[experimental] LaOs4P12 (skutterudite, Im-3, Z = 2): volume of the conventional unit cell = 530.1 Å³
[experimental] HoB6O9(OH)3 (R3c, hexagonal axes, 132 atoms per cell): volume of the conventional unit cell = 1255 Å³
[experimental] La(OH)3 (hexagonal, P63/m, Z = 2, powder XRD): volume of the conventional unit cell = 142.5 Å³
[experimental] K2ZrSi3O9 (P3, Z = 2, diffraction): volume of the conventional unit cell = 422.8 Å³